Computed values

KC3O3 (space group Fddd), electrons by r2SCAN + SOC (remark: The undoped crystal's own electrons and holes change the coefficient by 10 μV/K or more up to 10¹⁸ per cm³ at 900 K, and the second set's often at heavier doping and lower temperature too. Those values hang on the gap, and on giving electrons and holes the same relaxation time. r2SCAN usually makes a gap too narrow. HSE06 gives these bands a gap of 1.79 eV) → (S²σ/τ)_max at T = 300 K 8.3 ×10¹⁰ W/(m K² s), (S²σ/τ)_max at T = 600 K 9.3 ×10¹⁰ W/(m K² s), (S²σ/τ)_max at T = 900 K 9.4 ×10¹⁰ W/(m K² s)
TiCuGa (space group P-6m2) by DFT-r2SCAN → 3d-projected electron count per Ti site in the occupied bands 2.9, centroid of the occupied Ti 3d PDOS (E_F = 0) -1.70 eV, 3d-projected electron count per Cu site in the occupied bands 9.7, centroid of the occupied Cu 3d PDOS (E_F = 0) -3.53 eV, 4s-projected electron count per Ga site in the occupied bands 1.2, centroid of the occupied Ga 4s PDOS (E_F = 0) -7.01 eV
defect chalcopyrite CoGa2S4, up-up-down spin configuration by DFT-HSE06 (remark: doubtful: the k-mesh, or the interpolation on it, may be too coarse) → E − E(parallel-spin start) 0.931 meV per Co atom
La3Au2 (space group P4/mbm, No. 127) by DFT-r2SCAN → enthalpy of formation -0.70 eV atom⁻¹
ZnTeO4 (space group P2/c, No. 13), biaxial ε_∥ = +2.4%, (010) plane by DFT-r2SCAN (remark: without LO-TO splitting) → maximum zone-center phonon frequency (no LO-TO splitting) 761 1/cm
3R-AgFeO2 by r2SCAN+U → size of the O NMR quadrupolar coupling C_Q 2.55 MHz, highest NQR transition frequency for O 0.766 MHz
BiZr2O2 (space group I4/mmm, No. 139) by DFT-r2SCAN → bulk modulus K 142 GPa
ZrNiRuAl (space group F-43m, No. 216) by DFT-r2SCAN → C11 230 GPa, C12 150 GPa, C44 87.4 GPa
Ca3(AsO4)2 (space group R-3m) by DFT-HSE06 → calculated band gap 6.19 eV
VWMoSe6 (space group P3m1, No. 156) by r2SCAN+rVV10 → elastic stiffness constant C44 13.58 GPa, largest on-site spin moment 1.083 Bohr magnetons, Poisson's ratio (Voigt–Reuss–Hill average) 0.230
Nd2MoC2 (space group P42/mnm, No. 136) by DFT-r2SCAN → ratio of absorption cross-section to particle volume for a small sphere suspended in water at wavelengths of 400 to 700 nm 15 μm²/μm³, ratio of absorption cross-section to particle volume for a small sphere suspended in water at wavelengths of 700 to 1350 nm 5.5 μm²/μm³
Co5B16 (space group Pmma, No. 51), neutral B vacancy (V_B), in the boron-rich limit, 2e position at fractional coordinates 0.25, 0, 0.21 by DFT-r2SCAN → defect formation enthalpy ΔH_f 0.86 eV
BaGa2GeS6 (space group P1, No. 1), pH: 7 by a Pourbaix diagram (r2SCAN+rVV10, with tabulated energies of ions and oxides) → aqueous decomposition free energy ΔG_pbx at 1.23 V and pH 7 5.06 eV atom⁻¹, fraction of non-O, non-H atoms dissolved or released as gas at pH 7 and 1.23 V 80 %, volume ratio of oxygen-containing solid products to the parent phase at pH 7 and 1.23 V 0.2
Sr2CrSnO6 (space group P4/mmm, No. 123) by r2SCAN+U shifted to the HSE06 gap → refractive index for 589 nm light polarised normal to the c axis 2.18, refractive index n_c at 589 nm 2.28
ordered Sn0.25Si0.25Ge0.5 (space group P3m1, No. 156) by DFT-PBEsol → cell volume per atom 24.8 Å3/atom
WTe2 (space group R3m, No. 160) by r2SCAN+rVV10 → enthalpy of formation -0.08 eV atom⁻¹ [measured: WTe2 (Pmn21): formation enthalpy -38 kJ/mol (single crystal, 298.15 K, fluorine combustion calorimetry)]